CO₂ (R3̄c, #167), external pressure of 2 GPa / rVV10 (remark: without LO-TO splitting) / highest zone-center phonon: 2325 cm⁻¹; vs experiment: CO2 (alpha-CO2 (cubic), Pa-3): highest zone-centre phonon 2344 cm⁻¹ (film, 65 K, infrared transmission spectroscopy)